Simulation summary

We ran PET-MAD-S 1.6 (machine-learned potential) on ZnBeS2 [#160] and found that its atomic volume is 17 Å3/atom.
When LiGeBO4 [I-4] is calculated with r2SCAN+U, the atomic volume is 10 Å3/atom. Measurements on LiGeBO4 (I-4) find a volume of 9.99 Å³/atom (diffraction).
When BiAu2Mg3 [#123] is calculated with r2SCAN, the atomic volume is 21 Å3/atom.
We ran HSEsol on Cs3Sb7 [#8] and found that its atomic volume is 46 Å3/atom.
When Rh4CaCsAs4 [#123] is calculated with r2SCAN, the atomic volume is 21 Å3/atom.
When Rh4LaSb12 [#204] is calculated with r2SCAN, the atomic volume is 24 Å3/atom.
When Al2NiMn [#123] is calculated with r2SCAN, the atomic volume is 13 Å3/atom.
We ran LDA on B3 BeS and found that its atomic volume is 14 Å3/atom.
When AuK5O2I2 [#55] (at 1 GPa) is calculated with PBEsol, the atomic volume is 26 Å3/atom. Experimentally, AuK5O2I2 (Pbam) at ambient pressure has a volume of 27.84 Å³/atom (diffraction).
When ArCrI3 [#194] is calculated with PBE, the atomic volume is 49 Å3/atom.
We ran r2SCAN on L10 PtPd [#123] and found that its atomic volume is 15 Å3/atom.
We ran r2SCAN+rVV10 on InK2RbP2 [#72] and found that its atomic volume is 32 Å3/atom.